Hg4MgTeSe4 (No. 82) by DFT-HSE06 -> calculated E_gap 0.58 eV
Hf6PdSn2 (P-62m), 119Sn Mössbauer spectrum by DFT-r2SCAN -> δ(Sn) relative to CaSnO3 or SnO2 1.64 mm/s, quadrupolar splitting for Sn -1.10 mm/s, tin electric field gradient (V_zz) 13.3 ×10²¹ V/m², Sn-site field-gradient asymmetry parameter 0.00
BaSb2Se4 (No. 63) by r2SCAN+rVV10 -> barium electric field gradient (V_zz) 6.53 ×10²¹ V/m², Ba-site field-gradient asymmetry parameter 0.25, abs(C_Q) for Ba 37.3 MHz, max. NQR freq. (Ba) 18.8 MHz, antimony electric field gradient (V_zz) -5.35 ×10²¹ V/m², Sb-site field-gradient asymmetry parameter 0.34
InBr (No. 63) by optB86b-vdW -> cell volume per atom 31.7 Å^3/atom [expt.: volume = 32.67 Å³/atom (diffraction)]
In2Zn2Y3 (No. 12) by DFT-r2SCAN -> interband ε_2 at 0.5 eV 57, interband ε_2 at 0.75 eV 54, interband ε_2 at 1 eV 43, interband ε_2 at 1.25 eV 25, interband ε_2 at 1.5 eV 17, interband ε_2 at 2 eV 9.7
BaN2 (No. 139) by DFT-PBEsol -> density of states N(E) averaged over approximately E_F ± 0.2 eV 0.559 states/eV per atom, average v_F 5.487 10⁵ m/s, ħω_p (directional average) 5.236 eV, intraband plasma energy for polarisation parallel to the basal plane 4.423 eV, Drude ħω_p (c-axis component) 6.567 eV, ρ_0λ averaged over transport directions 10.73 10⁻¹⁶ Ω m²
C33H34BLiN2O6 (P1) by r2SCAN+rVV10 -> abs(C_Q) for B 1.34 MHz, max. NQR freq. (B) 0.683 MHz
Zr3O (P6322), (0001) surface, ending in half a plane of O over 3 Zr by DFT-r2SCAN -> WF 4.14 eV
Rb2PbF4 (Pbam) by DFT-r2SCAN -> density of states effective mass for electrons 1.9 m₀, N_C (300 K) 6.8e+19 cm^-3, ΔE to next CB 0.00 eV, hole effective mass 4.3 m₀, density-of-states mass m_d* for holes 8.5 m₀, effective valence band density of states (300 K) 6.2e+20 cm^-3
Ca3AsP (No. 14), electrons as charge carriers by r2SCAN with spin–orbit coupling (remark: The undoped crystal's own electrons and holes change the coefficient by 10 μV/K or more up to 10¹⁸ per cm³ at 900 K, and the second set's often at heavier doping and lower temperature too. Those values hang on the gap, and on giving electrons and holes the same relaxation time. r2SCAN usually makes a gap too narrow. HSE06 gives these bands a gap of 1.48 eV) -> Seebeck coefficient at 600 K and a carrier concentration of 1e+18 cm⁻³ -695 μV/K, Seebeck coefficient at 600 K and a carrier concentration of 1e+19 cm⁻³ -497 μV/K, Seebeck coefficient at 600 K and a carrier concentration of 1e+20 cm⁻³ -307 μV/K, Seebeck coefficient at 600 K and a carrier concentration of 1e+21 cm⁻³ -132 μV/K
AuSeBr (No. 62) by r2SCAN+rVV10 -> distance to the convex hull 0.0 meV per atom, E_coh per atom 2.85 eV/atom, D_calc 7.62 g/cc, formation energy with SOC -0.190 eV/atom
CoSrN3 (No. 12) by DFT-r2SCAN (remark: With all its spins parallel, the crystal lies 80 meV per spin above this order in r2SCAN, which is far less than in the model. So its spins don't follow the model, and none of these values can be relied on) -> T_ord (mean field) 952 K, paramagnetic Curie temperature θ_p -1000 K, spin-wave bandwidth 281 meV, maximum spin wave speed c_max 120 km/s, smallest spin wave velocity 9.1 km/s